compound & symmetry & system & functional & remark & result & experimental value \\
\hline
Ba2LaNbO6 & No. 148 & - & CHGNet 0.3.0 (machine-learned potential) & - & V/N 17 Å³ per atom & Ba2LaNbO6 (C2/m): volume 16.10 Å³/atom (diffraction) \\
ZrSiAs & No. 62 & - & r2SCAN & - & ε″ (interband, 3 eV) 21; ε″ (interband, 5 eV) 15 & - \\
CaSc2S4 & No. 62 & V(Ca) defect, growth conditions most conducive to defect formation & r2SCAN with HSE06 band edges & further charges may be stable & formation energy (charge +2, Fermi level at VBM) 1.69 eV; formation energy (charge 0, Fermi level at VBM) 1.81 eV; formation energy (charge -2, Fermi level at VBM) 2.67 eV & - \\
PbMnTeO6 & No. 149 & - & r2SCAN+U & - & net magnetization 0.0 μ_B/atom & - \\
La6SiAs2Se3 & No. 12 & - & r2SCAN+rVV10 & - & 11 component of the elastic stiffness tensor in Voigt notation 158 GPa; 12 component of the elastic stiffness tensor in Voigt notation 24.4 GPa; 13 component of the elastic stiffness tensor in Voigt notation 28.8 GPa; 22 component of the elastic stiffness tensor in Voigt notation 124 GPa; 23 component of the elastic stiffness tensor in Voigt notation 65.9 GPa; 33 component of the elastic stiffness tensor in Voigt notation 117 GPa & - \\
RhZn3 & No. 221 & - & r2SCAN & - & g(E_F) 0.47 per eV per atom & - \\
Ba2Sr3Ca6 & No. 71 & - & r2SCAN & - & minimum Ca–Ca interatomic distance 3.88 Å; NN Sr–Ca separation 4.02 Å; minimum Ba–Ba interatomic distance 4.18 Å & - \\
Ba2Cu3GaSn4 & No. 115 & - & r2SCAN & - & calculated E_g (with SOC) 0.00 eV & - \\
Ag2In4Sn & No. 8 & - & r2SCAN & - & plasma frequency 4.45 eV; √⟨v_F²⟩ 6.83 ×10⁵ m/s; ρ·λ 18.0 ×10⁻¹⁶ Ω m²; smallest principal plasma frequency 3.83 eV; maximum plasma frequency 5.08 eV; product of resistivity and electron mean free path along the most favourable axis 14.6 ×10⁻¹⁶ Ω m² & - \\
CaTiV2O8 & I-4m2 & - & LDA+U & - & electron effective mass 1.19 mₑ & - \\
K3LaU2Te6 & C2/m & - & r2SCAN+rVV10 & - & ΔE_f -1.4 eV per atom & - \\
Pt3As2 & Ibam & - & r2SCAN & - & spectral width of the indefinite-permittivity range 0.00 eV; average interband ε₂ between 800 and 2500 nm 43 & - \\